Calculated properties

crystal & symmetry & system & theory & remark & result & observed \\
\hline
RbCl4F & C2/c & - & r2SCAN+rVV10 & - & heat of formation -1.10 eV per atom & - \\
NbMnFeAl & F-43m & - & r²SCAN & - & density ρ 6.60 g/cc; formation energy with respect to competing phases 41 meV/atom; cohesive energy E$_{c}$ 4.68 eV per atom; electronic density of states at the Fermi level N(E$_{F}$) 0.28 per eV per atom & - \\
RhO2F6 & P-1 & at 4 GPa & r2SCAN+D3(BJ) & - & magnetic moment per atom 0.11 μ_B/atom & - \\
Cs$_{2}$VI$_{3}$F & Immm & [010] axis strained uniaxially by +3% & HSE06 & - & calculated bandgap energy 2.83 eV & - \\
Mo$_{2}$Pd$_{3}$ & I4/mmm & - & r²SCAN & - & electric field gradient V$_{zz}$ at Mo 0.88 ×10²¹ V/m²; Mo-site field-gradient asymmetry parameter 0.00; magnitude of e²qQ/h at the Mo site 0.467 MHz; highest nuclear quadrupole resonance frequency of molybdenum 0.140 MHz & - \\
chalcopyrite MgSnAs$_{2}$ & I$\bar{4}$2d & - & HSE06+SOC & - & undoped thermopower at 900 K with ∇T along a -477 μV/K; undoped c-axis Seebeck coefficient at 900 K -458 μV/K & - \\
fcc palladium(100)/cubic calcium selenide (100) interface & - & - & r2SCAN+rVV10 & this method failed a lab check: work of separation & separation work 1.61 J m⁻² & - \\
C$_{20}$H$_{10}$N$_{4}$O$_{2}$ & P$\bar{1}$ & 2 GPa & r2SCAN+D3(BJ) & - & V/N 9.0 Å^3/atom & C20H10N4O2 (P-1) at ambient pressure: volume = 10.30 Å³/atom (296 K, diffraction) \\
TaWMo$_{6}$ & P4/mmm & - & r²SCAN & - & C$_{abs}$/V of a small sphere in water (400–700 nm) 9.7 μm²/μm³; C$_{abs}$/V of a small sphere in water (700–1350 nm) 4.0 μm²/μm³ & - \\
MnTeSe$_{4}$ & P2/m & - & r2SCAN+rVV10 & - & total DOS at the Fermi energy calculated with SOC 0.27 per eV per atom & - \\
Sn5S2Se8 & C2/m & sheet, 1 layer & HSE06+D3 & - & cleavage energy 0.21 J m⁻² & - \\
CsRbOsO$_{2}$F$_{4}$ & Cm & under biaxial strain of -3% in the (001) plane & r²SCAN & - & static dielectric constant 7.4 & - \\